Computed values

L12 Rh₃Sc; r2SCAN; net magnetic moment μ 0.00 μ_B/atom
ThSrO₃ (R3c), compare: mixture; BEEF-vdW against the same mixture; formation energy from competing phases (BEEF-vdW) 48 meV atom⁻¹
cubic SrCl₂, at 1.5 GPa; PBE; V/N 27.8 A^3/atom [measured: SrCl2 (Fm-3m) at ambient pressure: volume = 28.23 Å³/atom (diffraction)]
Li₂Si₂O₅ (C222₁); HSE06; theoretical band gap 7.01 eV
BiPbSbO₆ (0001) (P312); r2SCAN+rVV10; surface semilocal ionization energy 5.61 eV; surface electron affinity Eea calculated with a semilocal XC functional 3.77 eV
Al₃Pd₄Si (R3); r2SCAN, from the optical spectrum; intraband plasma frequency 4.55 eV
fluorite-type LaH2 (Fm-3m), +0.5% biaxial strain in the (001) plane; r2SCAN; DOS within ~0.2 eV of EF 0.306 states/eV per atom; mean magnitude of the group velocity on the Fermi surface 5.315 10⁵ m/s; Drude plasma energy ħω_p averaged over directions 3.958 eV; ab-plane unscreened plasma frequency 3.936 eV; unscreened plasma frequency along c 4.001 eV; direction-averaged ρλ 17.40 10⁻¹⁶ Ω m² [measured: LaH2 (Fm-3m): plasma energy = 3.88 eV (film, ellipsometry)]
Rb₂TeI₄Cl₂ (I4/mmm), gap: HSE06, wavelength: 589, thickness: 500; r2SCAN with independent particles and HSE06's gap, at long wavelengths; index of refraction n(λ → ∞) at the independent-particle level 2.29; independent-particle birefringence Δn in the long-wavelength limit 0.411
TaNSe (P2₁3); r2SCAN; density 9.95 g/cm3; cohesive energy 6.04 eV per atom
ZrO(SO4) (P4/nmm); r2SCAN (remark: without LO-TO splitting); highest optical phonon frequency at Γ 1185 cm⁻¹
ordered Ba₀.₅Ca₀.₅TiO₃ (R3); r2SCAN; density 4.99 g/cm3; decomposition energy ΔEd (compound minus competing phases) 44 meV atom⁻¹; cohesive energy 6.44 eV per atom
AgCsSiCl₆ (P2₁); r2SCAN; formation enthalpy -1.44 eV per atom